DFT results

According to BEEF-vdW, substitutional Bi on the Mo site (Bi_Mo) in BaMoO₃ in P6₃/mmc, #194 (sublattice concentration 1/8) (remark: doubtful: it includes the strain energy of another functional's geometry) has a substitution energy of 2.6 eV.

At the DFT-HSE06 level, As₄Ni₃PdZr₃ in Pm, #6 shows a calculated energy gap of 0.0 eV.

According to DFT-HSE06, Hf substituting for La in LaLuO3 in Pnma (1 in 8) has a calculated largest energy gap near the Fermi level of 4.862 eV, a calculated energy separation between the highest filled and lowest empty states of 0.674 eV, a net spin magnetic moment per cell of 1 Bohr magnetons and a maximum local spin moment of 0.187 Bohr magnetons. When LaLuO3 (Pnma) is measured, the optical gap is 5.6 eV (at an unstated temperature, on a single crystal).

According to r²SCAN+U, LiLa2FeO6 in R-3 has a one-dimensional rms displacement of Li atoms at 0 K of 0.080 angstrom, a one-dimensional rms displacement of La atoms at 0 K of 0.034 angstrom, a one-dimensional rms displacement of Fe atoms at 0 K of 0.034 angstrom and a one-dimensional rms displacement of O atoms at 0 K of 0.060 angstrom.